Calculated properties

## orthorhombic CrCmS3 in Pnma, orthorhombic
HSE06 results
calculated direct band gap: 1.18 eV
calculated fundamental gap including spin–orbit effects: 1.16 eV

## orthorhombic SnBaOS in Pbcm, orthorhombic
HSE06 results
calculated direct band gap: 3.41 eV
calculated fundamental gap including spin–orbit effects: 3.39 eV
calculated direct band gap with SOC: 3.40 eV

## tetragonal Zn3Ca2S5 in I-4m2, tetragonal
HSE06 results
calculated direct band gap: 3.27 eV
mass per unit volume: 3.04 g/cm3
ΔE vs. competing phases: 170 meV per atom

## orthorhombic rhodium(III) phosphate (RhPO4) in Imma, orthorhombic
HSE06 results
calculated direct band gap: 3.17 eV
calculated fundamental gap including spin–orbit effects: 3.14 eV

## rhombohedral In2LaNaBr6 in R3, rhombohedral
HSE06 results
calculated direct band gap: 4.09 eV
calculated fundamental gap including spin–orbit effects: 3.98 eV

## orthorhombic Sc2TeSe2 in Immm, orthorhombic
HSE06+D3 results
calculated direct band gap: 1.96 eV
mass per unit volume: 4.95 g/cm3
ΔE vs. competing phases: 50 meV per atom

## rhombohedral AlSbB2O6 in R-3, rhombohedral
HSE06 results
calculated direct band gap: 5.02 eV
calculated fundamental gap including spin–orbit effects: 4.65 eV

## monoclinic Ti2CsCl7 in P2_1/m, monoclinic
HSE06 results
calculated direct band gap: 2.81 eV

## orthorhombic ZnGeAsP in I2_12_12_1, orthorhombic
HSE06 results
calculated direct band gap: 1.68 eV
calculated fundamental gap including spin–orbit effects: 1.59 eV

## orthorhombic HgCsF5 in Imma, orthorhombic
HSE06 results
calculated direct band gap: 0.85 eV

## orthorhombic FeMnF4 in Pnc2, orthorhombic
HSE06 results
calculated direct band gap: 3.52 eV

## LiAg2ScF6 in P21/c
HSE06 results
calculated direct band gap: 4.50 eV
calculated fundamental gap including spin–orbit effects: 4.35 eV
calculated direct band gap with SOC: 4.35 eV

## monoclinic WIr2O6 in P2/c, monoclinic
B3LYP results
calculated direct band gap: 1.20 eV
mass per unit volume: 10.94 g/cm3
ΔE vs. competing phases: 68 meV per atom

## diaspore (aluminum oxide hydroxide) in Pnma, orthorhombic
HSE06 results
calculated direct band gap: 7.63 eV

## orthorhombic WRbSbO6 in Ima2, orthorhombic
HSE06 results
calculated direct band gap: 4.64 eV

## monoclinic FeAsSe in P2_1/c, monoclinic
HSE06 results
calculated direct band gap: 1.30 eV
calculated fundamental gap including spin–orbit effects: 1.13 eV
experiment: band gap = 0.6 eV (arsenopyrite type, ceramic, thermal gap, from data at 600-900 K, resistivity versus temperature)

## monoclinic PuCdRb2Se4 in P2/m, monoclinic
HSE06 results
calculated direct band gap: 1.21 eV

## tetragonal BaZnCm2O5 in I4/mcm, tetragonal
r2SCAN results
calculated direct band gap: 3.48 eV

## K3Ca2US6 in C2/m
HSE06 results
calculated direct band gap: 3.02 eV

## CoAl4B2O10 in P21/c
HSE06 results
calculated direct band gap: 4.89 eV

## trigonal SnZn3S2F6 in P-3m1, trigonal
r2SCAN results
calculated direct band gap: 3.91 eV
calculated fundamental gap including spin–orbit effects: 3.73 eV

## trigonal AlBe3CuO5 in P3m1, trigonal
HSE06 results
calculated direct band gap: 3.78 eV

## BaLaAlS4 in P21/m
GW (G0W0@r²SCAN) results
calculated direct band gap: 3.44 eV
quasiparticle weight at the valence band maximum: 0.78
quasiparticle renormalization factor Z at the CBM: 0.81
calculated fundamental gap including spin–orbit effects: 3.24 eV
calculated direct band gap with SOC: 3.44 eV

## triclinic Ba2Cu7As6O24 in P-1, triclinic
HSE06 results
calculated direct band gap: 3.68 eV

## monoclinic Ga2Te2Se in Cc, monoclinic
HSE06 results
calculated direct band gap: 1.45 eV
calculated fundamental gap including spin–orbit effects: 1.33 eV
calculated direct band gap with SOC: 1.33 eV
experiment: Ga2Te2Se (defect zincblende with ordered vacancy planes, F-43m): band gap = 1.22 eV (optical transmission and reflectance)

## monoclinic Zn2KCsCl6 in C2/c, monoclinic
HSE06 results
calculated direct band gap: 5.80 eV
calculated fundamental gap including spin–orbit effects: 5.79 eV

## rhombohedral PdZnSr3O6 in R-3c, rhombohedral
HSE06 results
calculated direct band gap: 3.89 eV
calculated fundamental gap including spin–orbit effects: 3.83 eV

## orthorhombic AlPrBa2Se5 in Cmc2_1, orthorhombic
HSE06 results
remark: 4f levels left out
calculated direct band gap: 2.46 eV

## monoclinic PuCu2Ra2Se5 in C2/m, monoclinic
HSE06 results
calculated direct band gap: 0.31 eV

## barium monoferrite (Fe2BaS4)
GW (G0W0@r²SCAN) results
calculated direct band gap: 2.38 eV
calculated fundamental gap including spin–orbit effects: 2.16 eV
quasiparticle weight at the valence band maximum: 0.71
quasiparticle renormalization factor Z at the CBM: 0.64

## K2CdBe2S4 in C2/m
r2SCAN results
calculated direct band gap: 2.94 eV

## CuNiMnO4 in Imma
r²SCANh results
calculated direct band gap: 1.02 eV
mass per unit volume: 5.71 g/cm3
ΔE vs. competing phases: 54 meV per atom